DFT results

## cubic Laves phase Cr2Nb
DFT-PBE results
formation energy: 0.0 eV/atom
measured: formation enthalpy -20.9 kJ/mol, or -0.0722 eV/atom

## Ca-Mg-Au compound CaMg2Au4 [I4/mmm]
DFT-r2SCAN results
density of states at the Fermi level: 0.27 per eV per atom

## RuPd2In3 [P4/mmm]
DFT-r2SCAN results
volume-specific absorption cross-section σ_abs/V of a small sphere in H₂O (400–700 nm): 23 μm²/μm³
volume-specific absorption cross-section σ_abs/V of a small sphere in H₂O (700–1350 nm): 6.7 μm²/μm³

## rocksalt cerium monoantimonide
r²SCAN+rVV10 results
plasma frequency: 1.01 eV
Fermi velocity v_F (rms): 1.79 ×10⁵ m/s
ρ·λ: 173 ×10⁻¹⁶ Ω m²

## magnesium zinc indium oxide (MgZn2In2O6) [R3m]
DFT-r2SCAN results
softest optical mode frequency at q = 0 (negative if unstable): 56.63 cm-1
relative permittivity ε_r (electronic contribution, averaged over directions): 4.072
orientationally averaged refractive index in the long-wavelength limit: 2.018

## palladium bismuth selenide (Pd5BiSe2) [I4/mmm]
r²SCAN+rVV10 results
nearest-neighbour Pd–Se distance: 2.47 Å
nearest-neighbour Pd–Bi distance: 2.87 Å
shortest Pd–Pd bond length: 2.87 Å

## scandium indium sulfide (ScInS3) [P21/m], ε_[010] = +1.5%, uniaxial
PET-OMat-S+D3(BJ) (machine-learned potential) results
cell volume per atom: 24 Å³ per atom

## SrZn2N2 [C2/m]
DFT-HSE06 results
calculated minimum direct energy gap: 1.64 eV
calculated SOC-corrected band gap: 1.64 eV
measured: SrZn2N2 (P-3m1): band gap 1.6 eV (powder)

## Sr2Se5S [P1]
DFT-r2SCAN results
remark: doubtful
static ε_r: 10

## Hf-Fe-Rh compound Hf3FeRh2 [P4/mmm]
DFT-r2SCAN results
shear elastic modulus: 55.3 GPa
modulus of elasticity: 150 GPa
Poisson's ratio σ: 0.36
mass density: 13.2 g cm⁻³
bulk modulus under hydrostatic loading: 173 GPa
Ranganathan–Ostoja-Starzewski anisotropy index: 0.20

## CaCdC4N4S4 [C2]
DFT-HSE06 results
formation energy: -0.2 eV/atom

## Ca-In-Ga compound Ca4InGa [C2/c]
DFT-r2SCAN results
volume dependence of the magnetic moment, ∂ln m/∂ln V: 1.85
bulk modulus under hydrostatic loading: 25.8 GPa

## USbTe [P4/nmm]
r²SCAN+rVV10 results
remark: metallic, and in good metals electrons carry most of the heat
Pugh's ratio B/G: 1.61
longitudinal sound velocity v_L: 3.60 km/s
v_t: 2.10 km/s
average sound velocity: 2.32 km/s
Debye temperature (Θ_D): 226 K
glass limit of κ_lat: 0.46 W m-1 K-1

## InAlN2 [I-42d], interstitial H, in the growth that favours it most
r²SCAN with HSE06 band edges results
charge-state +1 formation energy (E_F at the VB maximum): -0.51 eV
charge-state 0 formation energy (E_F at the VB maximum): 2.00 eV
charge-state -1 formation energy (E_F at the VB maximum): 5.22 eV

## Ba4Sb6O19 [Pn-3]
DFT-HSE06 results
calculated minimum direct energy gap: 3.54 eV

## amorphous La-doped Al2O3 (20 cation % La)
r²SCAN+rVV10 results
remark: a learned potential made the glass
Cahill–Pohl κ_min at 300 K: 1.1 W m-1 K-1
Cahill–Pohl κ_min in the high-temperature limit: 1.4 W m-1 K-1
speed of sound (longitudinal): 6.44 km/s
transverse acoustic velocity: 3.37 km/s

## LiZrRhPb [F-43m]
BEEF-vdW results
VRH Poisson's ratio: 0.301
aggregate compressional wave velocity V_P: 4.301 km/s
shear sound speed (polycrystalline): 2.296 km/s
θ_D^el: 292.0 K

## Ca-Mg-Zn compound CaMgZn [Cmcm]
DFT-r2SCAN results
formation energy: -0.2 eV/atom

## α-zinc(II) sulfate, Cl_O defect, 4c site (0.13, 0.25, 0.77)
DFT-HSE06 results
remark: By its imaginary polar vibration the perfect crystal would distort at 0 K, and these numbers are for the undistorted form
(1+/1-) charge transition level above the VBM: 3.32 eV
(1+/1-) charge transition level below the CBM: 2.91 eV

## H-phase Ti2AlN(0001)/orthorhombic LaRh(010) stack
r²SCAN+rVV10 results
work of separation: 2.79 J/m²
shortest interatomic distance across the interface: 2.39 Å
contact potential difference: 2.02 eV

## Y-Zr-Zn compound YZr2Zn6 [P6/mmm]
DFT-r2SCAN results
cell volume per atom: 18 Å³ per atom

## BiCuOSe [P4/nmm]
DFT-r2SCAN results
specific isochoric heat capacity c_v at T = 298 K: 0.252 J g⁻¹ K⁻¹

## Sr-Mg-Ga compound SrMg6Ga2 [P4/mmm]
DFT-r2SCAN results
CIE 1976 lightness: 89
a* coordinate in CIELAB color space: 0.00
CIELAB b*: 1
chroma (C*_ab): 1

## α-Pt12Si5
DFT-r2SCAN results
remark: metallic, and in good metals electrons carry most of the heat
Pugh's ratio B/G: 4.77
longitudinal sound velocity v_L: 4.14 km/s
v_t: 1.68 km/s
average sound velocity: 1.90 km/s
Debye temperature (Θ_D): 230 K
glass limit of κ_lat: 0.69 W m-1 K-1

## Ti2N2Te [P-3m1]
DFT (LDA) results
calculated E_gap: 0.0 eV

## Hg-1201 [P4/mmm]
r²SCAN+U results
formation energy: -1.9 eV/atom

## C22H30CdCl2N10O6S2 [P-1]
r²SCAN+rVV10 results
cell volume per atom: 10 Å³ per atom

## NaCsO8BrCl [R3m]
DFT (LDA) results
cell volume per atom: 15 Å³ per atom

## Pd-Cu-Ag compound PdCu2Ag [P4/mmm]
DFT-r2SCAN results
K_0: 149 GPa

## B2 GaCo, +3.6% axial strain along [001] at fixed cross-section
DFT-HSE06 results
DOS within ~0.2 eV of E_F: 0.333 states/eV per atom
⟨v_F⟩: 3.204 10⁵ m/s

## orthorhombic tungsten monophosphide, under biaxial strain of +2% in the (010) plane
DFT-r2SCAN results
remark: without LO-TO splitting
highest-frequency Γ mode without LO–TO splitting: 402 cm-1

## In(001)/1L-MoSe2
r²SCAN+rVV10 results
unrelaxed W_sep: 0.413 J/m²
interlayer spacing at the contact: 3.243 Å
work function Φ of the contact: 4.064 eV
change in vacuum level upon adsorption of the 2D material: 0.302 eV